First-principles data

Task: estimate the r²SCAN result for CsKCa2Sb2 (P4mm).
Answer: mean atomic volume 42 Å^3/atom

Q: What does r2SCAN+rVV10 give for ordered SnTe0.5S0.5 (R-3m)?
A: The colour parameter L* is 86, the a* coordinate in CIELAB color space is 1, the CIE b* is 2 and the CIELAB chroma is 2.

Task: estimate the r2SCAN+rVV10 result for I4/mmm In(001) on Fm-3m HfN(100).
Answer: work of separation 1.33 J m⁻², minimum atom–atom distance between film and substrate 2.65 Å and contact potential difference Φ(film) − Φ(substrate) 1.72 eV

Task: estimate the r²SCAN result for Sr2PdAuP2 (strontium palladium gold phosphide) (P-6m2).
Answer: width of the photon-energy range with hyperbolic dispersion 0.36 eV and mean imaginary part of the interband dielectric function from 800 to 2500 nm 9.5

Task: estimate the HSE result for TiHfAu intermetallic (P4/nmm).
Answer: ΔE_f -0.2 eV atom⁻¹

Task: estimate the r²SCAN result for Ti3PN2 (P63/mmc).
Answer: bulk modulus K 230 GPa

Task: estimate the SevenNet-l3i5 (machine-learned potential) result for SrAl2HfO6 (R32).
Answer: lowest optical-branch frequency at the BZ center (negative for an imaginary mode) -230.9 cm⁻¹

Q: What does r2SCAN, on the structure from HSEsol give for AgCdAlTe3 (silver cadmium aluminum telluride) (Cm)?
A: The ion-clamped dielectric constant from the r2SCAN meta-GGA is 7.69.

Q: What does r2SCAN+U give for SrCr2F6 (strontium chromium fluoride) (C2/m)?
A: The Néel point is 16 K, the T_MF is 41 K, the paramagnetic Curie temperature θ_p is -6.3 K, the magnon band width is 6.7 meV, the maximum spin wave speed c_max is 1.4 km s⁻¹ and the minimum spin-wave velocity is 0.29 km s⁻¹.

Q: What does r²SCAN give for InGa3N3As (Cm) (+2% biaxial strain in the (010) plane)?
A: The lowest optical-branch frequency at the BZ center (negative for an imaginary mode) is 77.39 cm⁻¹.

Q: What does r²SCAN give for niobium oxide arsenate(100) surface (P4/n) (16.5 Å film)?
A: The surface ionization potential is 8.1 eV.

Task: estimate the r²SCAN result for Ca2CuZn2P3 (calcium copper zinc phosphide) (P63/mmc).
Answer: average partial charge on calcium by Bader partitioning 1.44 e, average partial charge on copper by Bader partitioning -0.08 e, average partial charge on zinc by Bader partitioning 0.63 e and average partial charge on phosphorus by Bader partitioning -1.36 e

Task: estimate the r²SCAN result for HfTi2NiPd3As4 (Pm).
Answer: (ρλ)_max (worst transport axis) 141 ×10⁻¹⁶ Ω m²

Q: What does r2SCAN with HSE06 band edges give for a Ni-on-Ti substitution (Ni_{Ti}) in PdTiO4 (palladium titanium oxide) (I41md) (in equilibrium with the phases into which the crystal would decompose) (remark: further charges may be stable)?
A: The defect formation energy at the valence band maximum (q = 0) is 0.89 eV, the defect formation energy at the valence band maximum (q = -1) is 2.15 eV and the defect formation energy at the valence band maximum (q = -2) is 3.57 eV.

Q: What does SOGGA give for Ag5SbS4 (C2/m) (+2% uniaxial strain along [100])?
A: The mean atomic volume is 19 Å^3/atom.
In experiments on unstrained Ag5SbS4 (Cmc21), the volume is 21.06 Å³/atom (diffraction).

Q: What does r2SCAN+U+rVV10 give for AlCrCl6 (C2)?
A: The in-plane effective electron mass m*_e,∥ is 10 mₑ, the conduction-band density-of-states effective mass is 8.7 mₑ, the conduction-band effective DOS at room temperature is 6.4e+20 cm⁻³, the ΔE to next CB (same spin) is 0.02 eV, the energy distance to the bottom of the conduction band of opposite spin is 1.09 eV and the hole effective mass is 4.0 mₑ.